Calculated properties

## MoPt2GeSi2 in Pmc21
DFT-r2SCAN results
Mo 4d PDOS per atom integrated over occupied states: 5.6
Mo 4d-band center vs. EF (occupied states): -2.95 eV
Pt 5d PDOS per atom integrated over occupied states: 8.9
Pt 5d-band center vs. EF (occupied states): -4.61 eV
Ge 4s PDOS per atom integrated over occupied states: 1.4
Ge 4s-band center vs. EF (occupied states): -9.64 eV

## α-SnO in No. 129
r²SCAN+rVV10 results
lattice parameter a: 3.800 Å
lattice parameter c: 4.754 Å
D_calc: 6.519 g/cm^3
average nearest-neighbour interatomic distance: 2.221 Å
experiment: a = 3.799, c = 4.841 Å (diffraction), density 6.446 g/cm³ (tetragonal, 273 K)